## YPtSb (F-43m)
PET-OMAD-S (machine-learned potential) results
mean linear thermal expansion coefficient at 300 K: 9.222 10⁻⁶/K
mean Grüneisen parameter at 300 K: 1.704
heat capacity at constant pressure at 300 K: 73.17 J/(mol K)
entropy at 298.15 K: 116.40 J/(mol K)

## SrCu2Si2 (No. 69)
PET-OMAD-S (machine-learned potential) results
mean linear thermal expansion coefficient at 300 K: 14.87 10⁻⁶/K
mean Grüneisen parameter at 300 K: 1.692
heat capacity at constant pressure at 300 K: 117.30 J/(mol K)
entropy at 298.15 K: 150.65 J/(mol K)

## Pt4InSn7 (No. 215)
PBEsol results
mean linear thermal expansion coefficient at 300 K: 11.48 10⁻⁶/K
mean Grüneisen parameter at 300 K: 2.039
heat capacity at constant pressure at 300 K: 299.9 J/(mol K)
entropy at 298.15 K: 506.0 J/(mol K)

## bcc rubidium (Rb)
PBEsol results
remark: doubtful
mean linear thermal expansion coefficient at 300 K: 68.73 10⁻⁶/K
mean Grüneisen parameter at 300 K: 1.255
heat capacity at constant pressure at 300 K: 27.50 J/(mol K)
entropy at 298.15 K: 74.46 J/(mol K)
experiment: linear thermal expansion coefficient 90 10⁻⁶/K (293 K), Grüneisen parameter 1.1 (bcc, 293 K), heat capacity 31.06 J/(mol K) (bcc, 298 K), standard entropy 76.8 J/(mol K) (bcc, 298 K)

## Sc4Pt4Bi3Sb (No. 215)
PBEsol results
mean linear thermal expansion coefficient at 300 K: 9.252 10⁻⁶/K
mean Grüneisen parameter at 300 K: 1.755
heat capacity at constant pressure at 300 K: 290.0 J/(mol K)
entropy at 298.15 K: 447.6 J/(mol K)

## NaInSi (P4/nmm)
PBEsol results
mean linear thermal expansion coefficient at 300 K: 23.77 10⁻⁶/K
thermal expansion coefficient across the c axis at 300 K: 23.38 10⁻⁶/K
thermal expansion coefficient along the c axis at 300 K: 24.56 10⁻⁶/K
mean Grüneisen parameter at 300 K: 1.514
heat capacity at constant pressure at 300 K: 74.37 J/(mol K)
entropy at 298.15 K: 116.10 J/(mol K)

## CaPtO3 (No. 63)
PBEsol results
mean linear thermal expansion coefficient at 300 K: 7.513 10⁻⁶/K
mean Grüneisen parameter at 300 K: 1.336
heat capacity at constant pressure at 300 K: 95.60 J/(mol K)
entropy at 298.15 K: 90.90 J/(mol K)
experiment: Grüneisen parameter 1.16 (291 K, expansion and compression by neutron powder diffraction)

## MgBeSi2P4 (No. 82)
PET-OMAD-S (machine-learned potential) results
mean linear thermal expansion coefficient at 300 K: 3.071 10⁻⁶/K
mean Grüneisen parameter at 300 K: 0.435
heat capacity at constant pressure at 300 K: 160.08 J/(mol K)
entropy at 298.15 K: 158.40 J/(mol K)